compound	symmetry	case	method	result	observed
MgAl2Se4	P-3m1	-	HSEsol	net moment 0.00 μB per atom	-
Be2Zn3S4Se	R3m	+2.4% uniaxial strain along [11-20], other dimensions held	r2SCAN meta-GGA	hole mass (harmonic mean over directions) 0.536 m_e	-
antifluorite disodium oxide	-	-3% uniaxial strain along [001]	PET-OMAD-S (machine-learned potential)	volume 13.9 Å³ per atom	unstrained Na2O (Fm-3m): volume 14.25 Å³/atom (diffraction)
TiSi3C4	P-4m2, No. 115	-	PET-OMat-S (machine-learned potential)	lowest optical phonon at the zone centre (negative if imaginary) 169.0 cm⁻¹	-
Rh3TiTe6	P-31c, No. 163	no spin	r2SCAN meta-GGA	energy of formation -0.55 eV per atom	-
Hf2Ni3Si4	Cmce, No. 64	-	r2SCAN meta-GGA	density 8.98 g/cm³; energy above competing phases -7 meV/atom; cohesive energy 5.80 eV/atom; states at Fermi level 0.33 per eV per atom	-
TiRuNiSi2	I-4m2	-	PET-OMAD-S (machine-learned potential)	shear modulus (Hill average) 61.27 GPa; Young's modulus (Hill average) 165.2 GPa; elastic constant C11 221.2 GPa; elastic constant C12 170.1 GPa; elastic constant C13 132.8 GPa; elastic constant C33 325.4 GPa	-
Er2Re2BeSi3	Cmcm, No. 63	-	r2SCAN meta-GGA	density 10.20 g/cm³; energy above competing phases 416 meV/atom; states at Fermi level 0.32 per eV per atom	-
AgRhRuBr6	Fdd2, No. 43	-	HSE06 hybrid DFT	calculated least direct gap 1.60 eV	-
BaLa(BO3)(CO3)	P2_1/m, No. 11	-	r2SCAN meta-GGA	shear modulus 30 GPa; Young's modulus 80 GPa	-
BaO (barium monoxide)	P6_3/mmc, No. 194	-	DFT (PBE)	calculated least direct gap 2.47 eV	BaO (NaCl type, Fm-3m): smallest direct gap 3.98 eV (single crystal, 2 K, direct gap at X point)
BiTeBr (bismuth telluride bromide)	P3m1, No. 156	-	DFT (PBE)	energy of formation -0.51 eV per atom	formation enthalpy -127.2 kJ/mol (298 K, from decomposition vapour pressure data)
NpSbO	P4/nmm, No. 129	face: (0 0 1)	r2SCAN, with faces that PET-OMat relaxed and DFT didn't	formation energy of a 5 nm particle, from slabs that a learned potential alone relaxed -2.097 eV per atom	-
VZrTi2N2	Amm2	-	r2SCAN meta-GGA	density 5.778 g/cm³; mean distance to the nearest neighbour 2.063 Å; lattice constant a 3.063 Å; lattice constant b 6.989 Å; lattice constant c 7.140 Å; mean distance from the V site to its 3 nearest neighbours 2.006 Å	-
tetragonal sodium tetrahydroborate	P4_2/nmc, No. 137	neutral Va_{H} defect, 24-atom cell	PBE0@PBE	calculated gap between filled and empty levels 3.264 eV; net spin moment of the cell 1 μB; largest spin moment on one atom 0.134 μB	-
BaNi2As2	P4/mmm, No. 123	(001) slab	r2SCAN meta-GGA	work function 1.50 eV	-
Sr2ZrHfO6	Pmm2, No. 25	-	SevenNet-l3i5 (machine-learned potential)	lowest optical phonon at the zone centre (negative if imaginary) 45.71 cm⁻¹	-
FeCoNi	P3m1	(11-20) surface, 6.3 Å film	r2SCAN+rVV10	net moment 1.87 μB per atom	-
α-titanium	P6_3/mmc, No. 194	at 6 GPa	GFN1-xTB (tight binding)	lowest optical phonon at the zone centre (negative if imaginary) 155.7 cm⁻¹	-
GaTaF6	Fm-3m	-	r2SCAN meta-GGA	energy of formation -3.04 eV per atom	-
LiVS2	P-3m1	-	r2SCAN meta-GGA	net moment 0.00 μB per atom	-
α-germanium monotelluride	-	-	DFT (PBE)	volume 28.0 Å³ per atom	GeTe (Fm-3m): volume 27.16 Å³/atom (diffraction)
EuCuP	P6_3/mmc, No. 194	-	r2SCAN meta-GGA	calculated band gap 0.00 eV	-
K4BeSb2	R-3m, No. 166	-	r2SCAN+rVV10, Reuss's bound at 300 K	Reuss bulk modulus at 300 K by r2SCAN with dispersion forces 14 GPa	-